r2SCAN predicts that AgAuV2S4 in No. 164 has an elastic constant C11 of 122 GPa, an elastic constant C12 of 12.9 GPa, an elastic constant C13 of 49.8 GPa, an elastic constant C33 of 354 GPa, an elastic constant C44 of 17.8 GPa and an elastic constant C14 of 0.3 GPa. r2SCAN with HSE06 band edges gives a Li_{Ca} center in Ca6HfO8 in No. 225 (under the most favorable growth conditions for the defect) (remark: further charges may be stable) a formation energy at the VBM for charge state +1 of 1.99 eV, a formation energy at the VBM for charge state 0 of 1.75 eV and a formation energy at the VBM for charge state -1 of 2.90 eV. r2SCAN predicts that Y6Ru5Zn in No. 71 has an average QTAIM atomic volume of Y of 14.8 Å³, an average QTAIM atomic volume of Ru of 25.8 Å³ and an average QTAIM atomic volume of Zn of 21.8 Å³. MS1 predicts that RbNaPb2As2 in No. 156 has an electron band mass of 0.30 m_0. r2SCAN gives HoNi4As2 in No. 136 a real dielectric function ε1(633 nm) of -2.3 and an imaginary part of the dielectric function at 633 nm of 15. HSE06 gives Rb2VCl3F in Immm (remark: not the ground state) a calculated electronic band gap of 3.2 eV. r2SCAN gives Al3O4F in No. 9 (at a temperature of 300 K) a κph ∥ a of 11 W/(m K), a lattice thermal conductivity along [010] of 13 W/(m K) and a κL along c of 14 W/(m K). r2SCAN predicts that NaCaRhH6 in No. 216 has an E_above_hull of 0.0 meV atom⁻¹, a cohesive energy of the solid of 3.09 eV per atom and a crystallographic density Dx of 3.11 g cm⁻³. r2SCAN-L predicts that Pb5Zn2Se3Te4 in No. 44 (remark: doubtful: it includes the strain energy of another functional's geometry) has a formation energy of -0.4 eV per atom. r2SCAN predicts that SrNi2P2 in No. 139 has an absorptive part of the interband relative permittivity at 0.5 eV of 52, an absorptive part of the interband relative permittivity at 0.75 eV of 32, an absorptive part of the interband relative permittivity at 1 eV of 19, an absorptive part of the interband relative permittivity at 1.25 eV of 10, an absorptive part of the interband relative permittivity at 1.5 eV of 9.0 and an absorptive part of the interband relative permittivity at 2 eV of 4.5. r2SCAN gives ytterbium ruthenate pyrochlore a largest sphere-integrated spin magnetic moment of 1.23 μB, a mean spin-splitting energy over the uppermost 1 eV of the occupied bands of 0.052 eV, a splitting between spin-up and spin-down bands averaged over the bottom 1 eV of empty states of 0.051 eV and a maximal spin polarization P of the charge current of 25 %. In the lab, it shows an ordered moment of 2.03 μB (for Yb, at 1.4 K, by neutron diffraction, on a powder). HSE06 predicts that AgCuO3 in No. 9 has a magnetic moment per atom of 0.0 Bohr magnetons per atom. r2SCAN+rVV10 predicts that RaMg2Se3 in No. 71 has a density-of-states mass of conduction electrons of 0.42 m_0, a conduction band effective density of states Nc at 300 K of 6.8e+18 cm^-3, a gap to the next-higher conduction band of 0.58 eV, a hole effective mass of 0.48 m_0, an effective hole mass for density of states calculations of 0.55 m_0 and an effective valence band density of states (300 K) of 1e+19 cm^-3. Meep, on r2SCAN with the gap of G0W0@r2SCAN gives wurtzite-derived zinc silicon nitride (gap: G0W0, wavelength: 193, period: 100, width: 30, height: 150) a wire-grid extinction ratio (ER) at λ = 193 nm of 5.3 dB and a wire grid polarizer transmission (193 nm) of 63 %. r2SCAN predicts that Cu2AuSn4 in No. 166 has a calculated SOC-corrected band gap of 0.00 eV. r2SCAN predicts that Li6FeN4 in No. 137 has an elastic constant C11 of 205 GPa, an elastic constant C12 of 44.9 GPa, an elastic constant C13 of 36.3 GPa, an elastic constant C33 of 175 GPa, an elastic constant C44 of 74.9 GPa and an elastic constant C66 of 79.3 GPa. r2SCAN+rVV10 gives Cu2MnAlTe4 in No. 121 (at a temperature of 300 K) (remark: metallic, and in good metals electrons carry most of the heat; the lattice part leaves out scattering by electrons, so may be too high) a κ_lat of 7.6 W/(m K), an isotope-pure lattice thermal conductivity (LTC) of 7.7 W/(m K), a κL at 100 nm grain size of 3.4 W/(m K), a lattice thermal diffusivity of 5.3 mm²/s, a volumetric specific heat at constant volume of 1.45 MJ/(m³ K) and a heat-capacity-weighted anharmonic linewidth (% of frequency) of 1.4. r2SCAN predicts that the (100) surface of La6Ni3Pd3P16S in P-43n (no spin) has a γ_surf of 1.1 J/m². r2SCAN predicts that Ti2Rh2In in No. 127 (remark: metallic, and in good metals electrons carry most of the heat) has a K/G of 3.03, a vl of 5.29 km s⁻¹, a transverse elastic wave velocity vt of 2.53 km s⁻¹, a Debye-averaged speed of sound of 2.85 km s⁻¹, a θ_Debye of 335 K and a κph,min of 0.90 W/(m K). r2SCAN+rVV10 predicts that S2Br2 in Aea2 has a calculated electronic band gap of 2.1 eV. r2SCAN+U gives MnAl2TeO8 in No. 65 (at a temperature of 600 K) a lattice contribution to the thermal conductivity along a within one grain of size 100 nm of 11 W/(m K), a κL along b in a single 100 nm grain of 6.5 W/(m K) and a κL ∥ c (within one 100 nm grain) of 14 W/(m K). PBEsol + spin-orbit coupling gives TiAl3-type TaGa3 an a-axis plasma energy of 2.3 eV and a plasma frequency ωp along c of 2.1 eV. r2SCAN + spin-orbit coupling predicts that holes in Na2(NH3)2B12H12 in No. 164 (remark: The holes are so heavy that they may hop rather than move in bands, which the calculation assumes) has a maximum power factor per unit relaxation time (PF/τ) at 300 K of 22 ×10¹⁰ W/(m K² s), a maximum power factor per unit relaxation time (PF/τ) at 600 K of 22 ×10¹⁰ W/(m K² s) and a maximum power factor per unit relaxation time (PF/τ) at 900 K of 20 ×10¹⁰ W/(m K² s). r2SCAN gives Fe4Ni15Ru in No. 123 an iron 3d density of states at the Fermi energy per eV per iron atom of 0.30, a nickel 3d density of states at the Fermi energy per eV per nickel atom of 0.66 and a ruthenium 4d density of states at the Fermi energy per eV per ruthenium atom of 0.66. PBEsol gives In4GaP2Sb3 in No. 160 ((0001) in-plane biaxial strain of +2.4%) (remark: without LO-TO splitting) a maximum zone-center phonon frequency (no LO-TO splitting) of 299 1/cm. r2SCAN predicts that the (201) surface of Y4Co2InGe4 in C2/m (ending in Y over Ge) has a sphere-integrated magnetic moment of the topmost cobalt atoms of 1.40 μB. r2SCAN with HSE06 band edges predicts that an As_{Si} center in Bi2Si2O7 in No. 12 (under the most favorable growth conditions for the defect) has a formation energy (EF = Eg/2) of 0.22 eV. r2SCAN predicts that Mn5As in No. 65 has a NN Mn–Mn separation of 2.69 Å and a shortest Mn–As bond length of 2.71 Å. r2SCAN with HSE06 band edges predicts that a Va_{O} center in CuNb3O8 in No. 14 (at (0.15, 0.07, 0.45) on a 4e lattice site) (remark: further charges may be stable) has a transition level ε(2+/0) measured from the VBM of 0.98 eV, a transition level ε(2+/0) measured down from the CBM of 0.80 eV and a transition level ε(0/2−) measured from the VBM of 1.42 eV. HSE06 predicts that Ag2S3 in No. 43 has a calculated smallest direct gap of 2.084 eV. r2SCAN+rVV10 gives cubic Si(110) grown on orthorhombic Bi2S3(100) a work per unit area to separate the interface into two free surfaces of 1.34 J/m², a smallest cross-interface atomic separation of 2.13 Å and an interface dipole Δ of 0.163 eV. optB86b-vdW gives wolframite indium orthotantalate in No. 13 a volume per atom of 12 Å3/atom. Experimentally, it has a volume of 11.98 Å³/atom (diffraction).